Simulation summary

At the r2SCAN level, Ba<sub>2</sub>PtAuAl<sub>4</sub> (Amm2, no. 38) shows an elastic constant C<sub>44</sub> of 16.9 GPa, an elastic constant C<sub>55</sub> of 23.9 GPa and an elastic constant C<sub>66</sub> of 54.9 GPa. At the r2SCAN level, SrP<sub>8</sub>N<sub>14</sub> (Cmcm, no. 63) shows an elastic constant C<sub>11</sub> of 294 GPa, an elastic constant C<sub>12</sub> of 95.0 GPa, an elastic constant C<sub>13</sub> of 62.5 GPa, an elastic constant C<sub>22</sub> of 292 GPa, an elastic constant C<sub>23</sub> of 55.8 GPa and an elastic constant C<sub>33</sub> of 216 GPa. At the r2SCAN level, LaMg<sub>11</sub>Ni (C2/m, no. 12) shows an elastic constant C<sub>46</sub> of 0.8 GPa. At the r2SCAN level, Zr3PtP (Cmcm) shows an elastic constant C<sub>44</sub> of 63.0 GPa, an elastic constant C<sub>55</sub> of 66.2 GPa and an elastic constant C<sub>66</sub> of 78.4 GPa. At the r2SCAN level, Hf<sub>3</sub>Zn<sub>2</sub>Al<sub>4</sub> (C2/m, no. 12) shows an elastic constant C<sub>44</sub> of 99.9 GPa, an elastic constant C<sub>55</sub> of 73.3 GPa, an elastic constant C<sub>66</sub> of 95.1 GPa, an elastic constant C<sub>15</sub> of -2.8 GPa, an elastic constant C<sub>25</sub> of 6.6 GPa and an elastic constant C<sub>35</sub> of -15.6 GPa. In the lab, SiO2 (P42/mnm) shows a C11 of 453 GPa (stishovite (rutile structure), 298 K), a C12 of 211 GPa (stishovite (rutile structure), 298 K), a C13 of 192 GPa (single crystal, Brillouin scattering), a C33 of 775 GPa (stishovite, Brillouin scattering), a C44 of 252 GPa (stishovite (rutile structure), 298 K) and a C66 of 302 GPa (stishovite (rutile structure), 298 K). At the r2SCAN level, stishovite (SiO<sub>2</sub>) (P4<sub>2</sub>/mnm, no. 136) shows an elastic constant C<sub>11</sub> of 452 GPa, an elastic constant C<sub>12</sub> of 203 GPa, an elastic constant C<sub>13</sub> of 196 GPa, an elastic constant C<sub>33</sub> of 767 GPa, an elastic constant C<sub>44</sub> of 257 GPa and an elastic constant C<sub>66</sub> of 322 GPa. At the r2SCAN level, Cu<sub>4</sub>Al<sub>3</sub> (R-3, no. 148) shows an elastic constant C<sub>11</sub> of 270 GPa, an elastic constant C<sub>12</sub> of 96.9 GPa, an elastic constant C<sub>13</sub> of 59.2 GPa, an elastic constant C<sub>33</sub> of 305 GPa, an elastic constant C<sub>44</sub> of 44.0 GPa and an elastic constant C<sub>14</sub> of -26.3 GPa. At the r2SCAN level, Li<sub>2</sub>Ba<sub>3</sub>V<sub>2</sub>O<sub>7</sub>Cl<sub>4</sub> (C2/m, no. 12) shows an elastic constant C<sub>11</sub> of 95.2 GPa, an elastic constant C<sub>12</sub> of 33.6 GPa, an elastic constant C<sub>13</sub> of 36.3 GPa, an elastic constant C<sub>22</sub> of 76.6 GPa, an elastic constant C<sub>23</sub> of 26.4 GPa and an elastic constant C<sub>33</sub> of 92.6 GPa.